formula	space group	system	method	result	experiment
C6 Si5 Zr1	R3	-	r²SCAN	minimum optical phonon frequency ω_min at the Γ point (imaginary modes negative) 148.2 cm⁻¹; relative permittivity εr (electronic contribution, averaged over directions) 8.300; direction-averaged n(0) 2.881; birefringence Δn (ne − no) 0.050	-
Al(IO3)3	P63	at 600 K	r²SCAN	a-axis lattice thermal conductivity 1.4 W m⁻¹ K⁻¹; κL along b 1.4 W m⁻¹ K⁻¹; c-axis phonon thermal conductivity kph 1.3 W m⁻¹ K⁻¹	-
Cs1 S2 Se1 V1	P-1	-	r²SCAN+rVV10	calculated direct band gap 0.74 eV	-
Cd3 Th1	P63/mmc	-	r²SCAN	real part of the relative permittivity at 633 nm -7.4; imaginary part of the dielectric constant at a wavelength of 633 nm 17	-
mercuric molybdate	C2/c	+2.4% biaxial strain in the (100) plane, other dimensions held	GGA-PBEsol	minimum optical phonon frequency ω_min at the Γ point (imaginary modes negative) 55.90 cm⁻¹; relative permittivity εr (electronic contribution, averaged over directions) 5.291; direction-averaged n(0) 2.300	-
As1 Li1 Se2	P1	-	HSE	calculated bandgap 1.34 eV	As1 Li1 Se2 (Cc): band gap 1.11 eV (powder)
Li4 Se3 Zn1	Cc	-	r²SCAN shifted to the HSE06 gap	photon energy hν at the 1 per micron onset of direct absorption 3.06 eV; calculated excess of the optical onset over the energy gap 0.11 eV; photon energy hν at the 10 per micron onset of direct absorption 3.84 eV; direct-transition absorption coefficient α(589 nm) 0.00 per μm; ideal solar cell efficiency for a 0.5 μm thick absorber with direct absorption only 4.1 %	-
Sr2Cu4GaGe3	P-4m2	-	r²SCAN	principal EFG component Vzz at the Sr site 2.20 ×10²¹ V/m²; strontium electric field gradient (EFG) asymmetry parameter 0.52; Sr quadrupolar coupling magnitude 16.2 MHz; position of the highest-frequency peak in the strontium NQR spectrum 2.65 MHz; principal EFG component Vzz at the Ga site -6.25 ×10²¹ V/m²; gallium electric field gradient (EFG) asymmetry parameter 0.00	-
Be1 Bi1 Rb1 S3	P21/m	-	r²SCAN+rVV10	electron band mass 0.81 mₑ	-
normal spinel Zn2SnO4	Fd-3m	on the lattice of Zn2PbO4	PBEsol+U+SOC	minimum optical phonon frequency ω_min at the Γ point (imaginary modes negative) 99.24 cm⁻¹	-
LiPd(IO3)4	P-1	-	r²SCAN+rVV10	formation energy relative to the convex hull 2 meV atom⁻¹; cohesion energy 3.10 eV per atom; calculated density 5.36 g/cm³; formation energy with SOC -0.529 eV per atom	-
Al1 C5 Fe2 Ti4	P63/mmc	-	r²SCAN	shear elastic modulus 138 GPa; elastic modulus (E) 340 GPa	-
N2 Se1 Zr2	P63/mmc	-	r²SCAN	slope of Eg versus pressure 0.0 meV/GPa; calculated hydrostatic deformation potential of the gap (dE_g/dlnV) 0.00 eV; calculated change in the smallest direct energy gap per unit volumetric strain -0.98 eV; bulk modulus −V(∂P/∂V) 160 GPa	-
Fe2 Ni9 Si1	P4/mmm	-	GGA-PBEsol	D(E) averaged from about 0.4 eV below to about 0.4 eV above EF 0.857 states/eV per atom; spin polarization near the Fermi level -40.57 %; largest atomic spin magnetic moment 2.834 μ_B; MCA energy (positive for easy-axis anisotropy) 0.015 meV atom⁻¹; Ku 0.228 MJ/m³; μ_orb of the most magnetic element 0.053 μ_B	-
Ge4 Ir1	P3121	-	r²SCAN	average volume per atom 17.5 Å^3/atom	-
Ag1 C2 Fe1 O6	R-3	at 600 K	r²SCAN+U	50% thermal conductivity accumulation frequency 57 cm⁻¹; 90% thermal conductivity accumulation frequency 205 cm⁻¹	-
tetragonal yttrium disilicide	-	neutral Si vacancy defect, Si-rich	r²SCAN	formation enthalpy -0.59 eV	-
Al1 Nb2 Ta8	P-1	-	r²SCAN	width of the hyperbolic region 0.00 eV; ⟨ε2^inter⟩ (800–2500 nm) 56	-
Si4 Ti1 W1	P4/nmm	-	PET-OMat-S (machine-learned potential)	minimum optical phonon frequency ω_min at the Γ point (imaginary modes negative) 92.48 cm⁻¹	-
orthorhombic trizirconium tetranitride	-	at 300 K	r²SCAN	50% thermal conductivity accumulation frequency 99 cm⁻¹; 90% thermal conductivity accumulation frequency 250 cm⁻¹	-
B2 Os2 Sm1	Fddd	-	r²SCAN	CIELAB lightness 77; color coordinate a* -3; yellowness (b*) 8; chroma C* 9	-
Co2 P4 Ru1 W1	P-6m2	-	r²SCAN	distance between the nearest cobalt and phosphorus atoms 2.24 Å; distance between the nearest ruthenium and phosphorus atoms 2.41 Å; distance between the nearest tungsten and phosphorus atoms 2.47 Å	-
sumanene (C21H12)	-	-	r²SCAN+rVV10	E_f 0.09 eV per atom	-
B2 Co1 Mn2	Cmmm	-	HSE	calculated bandgap 0.00 eV	-